Simulation summary

PET-OMAD-S+D3(BJ) (machine-learned potential) gives Li6S2Se (I4/mmm) (+0.75% isotropic strain within the (001) plane) a cell volume per atom of 15.0 A^3/atom.

r2SCAN gives full-Heusler Co2FeAl a cell volume per atom of 11.3 A^3/atom.

r2SCAN predicts that magnesium telluride (MgTe) (P4_2/mnm) has a cell volume per atom of 35.2 A^3/atom. When MgTe (P63mc) is measured, the volume is 32.42 Å³/atom (diffraction).

PBEsol gives Co3Pt2Pd2Ni (P-4m2) a cell volume per atom of 12.8 A^3/atom.

r²SCAN+rVV10 gives AlSeI (Pca21) a cell volume per atom of 32.4 A^3/atom.

r²SCAN+rVV10 gives BaCdBiF (P4/nmm) a cell volume per atom of 26.3 A^3/atom.

r2SCAN gives LaAu2ZnGe (I-4m2) a cell volume per atom of 21.0 A^3/atom.

r²SCAN+U+rVV10 gives MnAu2Cl8 (C2/c) a cell volume per atom of 25.3 A^3/atom.

LDA gives ordered HgSe0.5Te0.5 (I-42d) a cell volume per atom of 30.9 A^3/atom.

PET-OMAD-S (machine-learned potential) predicts that SrHOBr (P63mc) has a cell volume per atom of 19.5 A^3/atom.

r2SCAN gives Hf2Pt2GaBi (Pmn2_1) a cell volume per atom of 21.0 A^3/atom.

r²SCAN+rVV10 predicts that TiMo2Te6 (C2/m) has a cell volume per atom of 26.7 A^3/atom.